When IrRh2Te6 in C2/m is calculated with r2SCAN, from the optical spectrum, the ω_p,intra is 2.06 eV.
We ran r2SCAN+rVV10, from the optical spectrum on Pd2Zr in I4/mmm and found that its ω_p,intra is 4.56 eV.
When Al4Ag3 in R-3m (wavelength: 1064, thickness: 10) is calculated with r2SCAN, from the optical spectrum, the ω_p,intra is 7.31 eV.
When HgAuMg4 in Pmc2_1 is calculated with r2SCAN, from the optical spectrum, the ω_p,intra is 6.01 eV.
We ran r2SCAN, from the optical spectrum on Nd2LiS3 in Immm and found that its ω_p,intra is 3.78 eV.
We ran r2SCAN+rVV10, from the optical spectrum on Hf4CN in Cmmm and found that its ω_p,intra is 4.28 eV.
We ran r2SCAN, from the optical spectrum on tantalum(IV) selenide in C2/m and found that its ω_p,intra is 2.80 eV. In experiments on TaSe2 (P63/mmc), the plasma energy is 0.746 eV (along c, from the spectral weight below 2,000 cm⁻¹, by infrared reflectivity, on a single crystal).